{"formula": "K0.5Ag0.5Nb0.5Sb0.5O3/KNbO3 heterostructure, pseudomorphic on KNbO3(001)", "xc": "a dielectric-dependent hybrid+SOC", "valence band offset (K0.5Ag0.5Nb0.5Sb0.5O3 relative to KNbO3) [eV]": -0.116, "calculated energy gap of K0.5Ag0.5Nb0.5Sb0.5O3 [eV]": 4.132, "calculated energy gap of KNbO3 [eV]": 2.889}
{"formula": "In3Al13S21", "sg": "Cm", "xc": "r2SCAN", "ΔE_hull [meV atom⁻¹]": 7, "E_coh [eV per atom]": 4.29, "density ρ [g/cm3]": 2.64}
{"formula": "SiP", "sg": "R-3m", "case": "at 4.5 GPa", "xc": "optPBE-vdW", "remark": "doubtful: so small a gap may close between the k-points", "calculated band gap Eg [eV]": 0.03, "measured": "SiP (Cmc21) at ambient pressure: band gap 1.71 eV"}
{"formula": "MgIn2(BO3)2", "sg": "P-1", "xc": "r2SCAN", "vibrational free energy at 50 K [meV atom⁻¹]": 88, "vibrational free energy at 100 K [meV atom⁻¹]": 87, "vibrational free energy at 200 K [meV atom⁻¹]": 78, "vibrational free energy at 298 K [meV atom⁻¹]": 63, "vibrational free energy at 600 K [meV atom⁻¹]": -16, "vibrational free energy at 1000 K [meV atom⁻¹]": -172}
{"formula": "Fe5Co", "sg": "P-3m1", "xc": "r2SCAN+SOC", "cobalt orbital moment m_orb for S ∥ c [μB]": 0.066, "orbital magnetic moment of cobalt with spins along the a axis [μB]": 0.066}
{"formula": "Mg3Y", "sg": "Pm-3m", "xc": "PBEsol", "unit-cell parameter a [Å]": 4.627, "density ρ [g/cm3]": 2.712, "mean NN distance [Å]": 3.272}
{"formula": "PtSbAs", "sg": "P2_1/c", "xc": "r2SCAN", "average net Bader charge per Pt atom [e]": -0.63, "average net Bader charge per Sb atom [e]": 0.61, "average net Bader charge per As atom [e]": 0.02}
{"formula": "BiGa2S4", "sg": "P4/nnc", "case": "holes", "xc": "HSE06+SOC", "Seebeck coefficient S at T = 600 K and doping concentration 1e+18 cm⁻³ [uV/K]": 727, "Seebeck coefficient S at T = 600 K and doping concentration 1e+19 cm⁻³ [uV/K]": 529, "Seebeck coefficient S at T = 600 K and doping concentration 1e+20 cm⁻³ [uV/K]": 332, "Seebeck coefficient S at T = 600 K and doping concentration 1e+21 cm⁻³ [uV/K]": 143}
{"formula": "ordered Mg0.125Cd0.875Te", "sg": "Cm", "case": "Cl(Te) center (site 3 of 8), 1 in 24", "xc": "PBEsol", "substitution energy E_sub [eV]": 0.31}
{"formula": "In2Ga4O9", "sg": "C2/m", "case": "temperature: 300", "xc": "r2SCAN", "maximum directional lattice thermal conductivity at room temperature from the Boltzmann transport equation with r2SCAN [W/(m·K)]": 14.94, "average lattice thermal conductivity κL at room temperature without isotope scattering (Boltzmann transport equation, r2SCAN) [W/(m·K)]": 11.80, "fractional four-phonon contribution to the inverse lifetime of heat-carrying phonons at room temperature from Boltzmann transport theory at the r2SCAN level [%]": 4.2, "mean free path above which phonons carry half of the heat at room temperature (Boltzmann transport, r²SCAN) [nm]": 100.1, "κL along a at room temperature (BTE, r2SCAN) [W/(m·K)]": 9.13, "phonon thermal conductivity along b at room temperature from r²SCAN Boltzmann transport calculations [W/(m·K)]": 14.94}
{"formula": "CsKCAs2", "sg": "Cm", "case": "1 + 1 superlattice", "xc": "PBEsol", "CBM effective mass [mₑ]": 0.88}
{"formula": "zircon-type HfSiO4", "sg": "I4_1/amd", "case": "In diffusing interstitially, +1 charge state", "xc": "HSE06", "migration energy barrier along the [0 0 1] direction [eV]": 0.28}
{"formula": "Y3SeO7", "sg": "C222_1", "xc": "r2SCAN", "net magnetic moment μ [μ_B/atom]": 0.00}
{"formula": "ScCrS3", "sg": "R-3", "case": "(0001) slab, Cr termination above 3 S, from the bulk band edges", "xc": "HSE06", "VBM depth below vacuum [eV]": 7.74}
{"formula": "Nb2V3W2", "sg": "C2/m", "xc": "r2SCAN", "average atomic basin volume of niobium from Bader analysis [Å³]": 17.0, "average atomic basin volume of vanadium from Bader analysis [Å³]": 11.8, "average atomic basin volume of tungsten from Bader analysis [Å³]": 19.1}
{"formula": "AlPO4", "sg": "C2", "xc": "r2SCAN", "shear modulus μ [GPa]": 17.1, "modulus of elasticity [GPa]": 34.0, "Poisson's ratio": 0.00, "density ρ [g/cm3]": 2.09, "modulus of hydrostatic compression [GPa]": 10.6, "universal anisotropy index A^U": 2.4, "measured": "AlPO4 (berlinite, P3121): density 2.64 g/cm³, bulk modulus 36 GPa (single crystal, isothermal, pressure derivative assumed 4, static compression); AlPO4 (α-quartz type, P3121): shear modulus 33.02 GPa (298 K, Hill average from single-crystal constants, ultrasonic pulse), Poisson's ratio 0.09 (298 K, Hill average from single-crystal constants, ultrasonic pulse)"}